According to DFT-PBEsol, MgZn$_2$O$_3$ (No. 156) (+4.5% (0001) biaxial strain, out-of-plane dimension fixed) (remark: without LO-TO splitting) has a highest phonon wavenumber at q = 0 (without LO–TO splitting) of 532 1/cm.
According to rigid-ion Morse (force field), ilmenite NiTiO$_3$ (No. 148) ([0001] axis strained by -1.5%, remaining dimensions unchanged) (remark: not the ground state; without LO-TO splitting) has a highest phonon wavenumber at q = 0 (without LO–TO splitting) of 818 1/cm. In the lab, unstrained NiTiO3 (R-3) shows a highest zone-centre phonon of 705 cm⁻¹ (powder, Raman spectroscopy).
According to r2SCAN+D3(BJ), NbCdCl$_4$ (No. 12) (remark: without LO-TO splitting) has a highest phonon wavenumber at q = 0 (without LO–TO splitting) of 340 1/cm.
At the DFT-r2SCAN level, Ga$_4$Al$_2$N$_4$SbP (No. 8) (+3% (100) biaxial strain, out-of-plane dimension fixed) (remark: without LO-TO splitting) shows a highest phonon wavenumber at q = 0 (without LO–TO splitting) of 594 1/cm.
According to DFT-r2SCAN, BaCu$_2$HfS$_4$ (No. 23) (remark: without LO-TO splitting) has a highest phonon wavenumber at q = 0 (without LO–TO splitting) of 364 1/cm.
At the DFT-r2SCAN level, Cd$_2$OSe (No. 36) (remark: without LO-TO splitting) shows a highest phonon wavenumber at q = 0 (without LO–TO splitting) of 451 1/cm.
According to DFT-r2SCAN, Ti$_2$GeO$_6$ (No. 72) (remark: has imaginary modes; without LO-TO splitting) has a highest phonon wavenumber at q = 0 (without LO–TO splitting) of 1023 1/cm.
At the DFT (LDA) level, GeTe (No. 156) (remark: without LO-TO splitting) shows a highest phonon wavenumber at q = 0 (without LO–TO splitting) of 202 1/cm. As measured, GeTe (rhombohedral ferroelectric, R3m) has a highest zone-centre phonon of 127 cm⁻¹ (Raman scattering).
At the DFT-PBEsol level, Mg$_4$Sc$_5$Ni (No. 123) (remark: without LO-TO splitting) shows a highest phonon wavenumber at q = 0 (without LO–TO splitting) of 267 1/cm.
According to PET-OMat-S (machine-learned potential), Pd$_8$Ga (No. 139) (remark: without LO-TO splitting) has a highest phonon wavenumber at q = 0 (without LO–TO splitting) of 197 1/cm.
According to DFT-PBEsol, MgSnP$_2$O$_8$ (No. 12) (remark: without LO-TO splitting) has a highest phonon wavenumber at q = 0 (without LO–TO splitting) of 1216 1/cm.
According to DFT-r2SCAN, MgHg$_2$ (No. 139) (remark: without LO-TO splitting) has a highest phonon wavenumber at q = 0 (without LO–TO splitting) of 208 1/cm.
At the r2SCAN+rVV10 level, C$_2$H$_9$N$_4$NaO$_3$S (No. 2) (remark: without LO-TO splitting) shows a highest phonon wavenumber at q = 0 (without LO–TO splitting) of 3632 1/cm.
At the DFT-r2SCAN level, c-BP ([110]–[001] shear strain: +1.5%) (remark: without LO-TO splitting) shows a highest phonon wavenumber at q = 0 (without LO–TO splitting) of 827 1/cm. Experimentally, unstrained BP (zinc blende, F-43m) has a highest zone-centre phonon of 794 cm⁻¹ (300 K, Raman scattering).
At the DFT-r2SCAN level, KBiF6 (potassium hexafluorobismuthate(V)) (P4_2/mcm) (remark: has imaginary modes; without LO-TO splitting) shows a highest phonon wavenumber at q = 0 (without LO–TO splitting) of 587 1/cm.
According to DFT (LDA), CaMgIn$_2$ (No. 225) (remark: without LO-TO splitting) has a highest phonon wavenumber at q = 0 (without LO–TO splitting) of 190 1/cm.
According to DFT-PBEsol, 15R-ZnS (R3m) (+1.6% biaxial strain in the (0001) plane) (remark: without LO-TO splitting) has a highest phonon wavenumber at q = 0 (without LO–TO splitting) of 332 1/cm. In experiments on unstrained ZnS (F-43m), the highest zone-centre phonon is 277 cm⁻¹ (Raman scattering at room temperature).
At the DFT-r2SCAN level, Al$_2$Si$_2$O$_7$ (No. 12) (remark: without LO-TO splitting) shows a highest phonon wavenumber at q = 0 (without LO–TO splitting) of 1275 1/cm.
At the DFT-r2SCAN level, SrAuCuSi$_2$ (No. 119) (ε_[001] = +0.8%, uniaxial) (remark: without LO-TO splitting) shows a highest phonon wavenumber at q = 0 (without LO–TO splitting) of 354 1/cm.
According to PBEsol+U, quadruple perovskite CaCu3Mn4O12 (Im-3) (remark: without LO-TO splitting) has a highest phonon wavenumber at q = 0 (without LO–TO splitting) of 656 1/cm.
According to DFT-r2SCAN, CV$_2$ (No. 164) ([0001]–[1$\bar{1}$00] shear strain: +1.8%) (remark: without LO-TO splitting) has a highest phonon wavenumber at q = 0 (without LO–TO splitting) of 686 1/cm.
According to DFT-PBEsol, GaAl$_2$PSb$_2$ (No. 156) (remark: without LO-TO splitting) has a highest phonon wavenumber at q = 0 (without LO–TO splitting) of 410 1/cm.
According to r2SCAN+U, K$_3$Co$_2$F$_7$ (No. 5) (remark: without LO-TO splitting) has a highest phonon wavenumber at q = 0 (without LO–TO splitting) of 456 1/cm.
At the EAM (force field) level, TaFePtPd (No. 119) ((001) in-plane biaxial strain of +2%) (remark: doubtful: it relaxed to a cell whose proportions differ from the given one's by over 8%; without LO-TO splitting) shows a highest phonon wavenumber at q = 0 (without LO–TO splitting) of 209 1/cm.